First-principles data

When PbCsCl5 (Immm) is calculated with r2SCAN+rVV10, the electron effective mass for density of states calculations is 1.4 m_e, the electron effective density of states (Nc) at room temperature is 4.3e+19 per cm³, the m_h is 4.3 m_e, the effective hole mass for density of states calculations is 7.0 m_e, the effective density of states at the valence band edge at room temperature is 4.6e+20 per cm³ and the energy spacing of the two uppermost valence bands is 0.08 eV. We ran DFT-r2SCAN on La2Pd4CuZn3 (P-4m2) and found that its density of electronic states at ε_F is 0.45 per eV per atom. We ran DFT-r2SCAN on IrCr2B2 (Immm) and found that its free-carrier plasma energy without interband screening is 3.76 eV, its smallest principal value of unscreened ħω_p is 2.65 eV, its lowest plasmon frequency is 23.84 eV, its solar-weighted absorptance of an optically thick sample is 43 %, its T_vis of a 10 nm film is 17 % and its spectral width of the hyperbolic regime is 0.00 eV. We ran r2SCAN + SOC on AlMnAu2 (Fm-3m) and found that its spin magnetization μ₀M is 0.75 T. When it is measured, the saturation magnetisation is 0.406 T (low temperature, T to 0 K). When CdBa2TeO6 (R-3) is calculated with DFT-r2SCAN, the m_e* is 0.28 m_e. We ran TM on B4PAsSb2 (I-42m) and found that its m_e* is 0.31 m_e. We ran r2SCAN+rVV10 on IrCuTe4 (C2/m) and found that its N(E_F) with SOC is 0.41 per eV per atom. We ran DFT-HSE06 on Pd_{i} in monoclinic HfO2 (P21/c) and found that its zero-phonon line energy E_ZPL for capture of a hole by the defect with charge +1 is 2.92 eV, its E_rel (h⁺ capture at q = +1) is 1.42 eV, its ⟨ħω⟩ (h⁺ capture, initial q = +1) is 57 meV, its lower limit of the Huang-Rhys parameter for hole capture at q = +1 is 24.8, its classical barrier for nonradiative hole capture in charge state +1 is 0.40 eV and its photoluminescence peak energy for radiative recombination of a valence-band hole with the defect in charge state +1 is 1.50 eV. We ran DFT-r2SCAN on AgLaO2 (P63/mmc) and found that its average volume per atom is 19.4 Å3/atom. We ran r2SCAN+rVV10 on Sn2Sb (I4/mmm) and found that its (ρλ)_max (worst transport axis) is 13.3 ×10⁻¹⁶ Ω m². We ran DFT-r2SCAN on FeMn4Zr5 (P4/mmm) and found that its ε_2^inter(3 eV) is 13 and its ε_2^inter(5 eV) is 8.9. When InFeRuTa (F-43m) (lattice fixed to that of TaRuFeAl) is calculated with N12, the DOS near E_F (about ±0.2 eV) is 0.177 states/eV per atom, the mean magnitude of the group velocity on the Fermi surface is 2.375 10⁵ m/s, the VRH shear modulus G is 145.1 GPa, the E_Hill is 381.6 GPa, the elastic stiffness c11 is 520.0 GPa and the elastic stiffness c12 is 255.2 GPa. We ran DFT-r2SCAN on electron self-trapping in GaAg2BS4 (I-4) (remark: no self-trapped carrier was found) and found that its trapping energy is 0.00 eV. We ran SevenNet-l3i5 (machine-learned potential) on TiSi3C4 (Pmm2) (remark: without LO-TO splitting) and found that its highest Γ-point phonon frequency is 806 cm⁻¹. We ran DFT-r2SCAN on PuBa4N5 (I4) and found that its calculated lowest direct bandgap is 0.87 eV and its calculated band gap with SOC is 0.48 eV. When Ne (Fm-3m) is calculated with HSE06+BSE, the ground-state direct-exciton binding energy is 3.975 eV, the photon energy of the first optically allowed exciton resonance is 10.68 eV and the refractive index at λ = 589 nm from the Bethe–Salpeter equation is 1.160. Experimentally, Ne (Fm-3m) has an exciton binding of 4.22 eV (by optical transmission, on a film).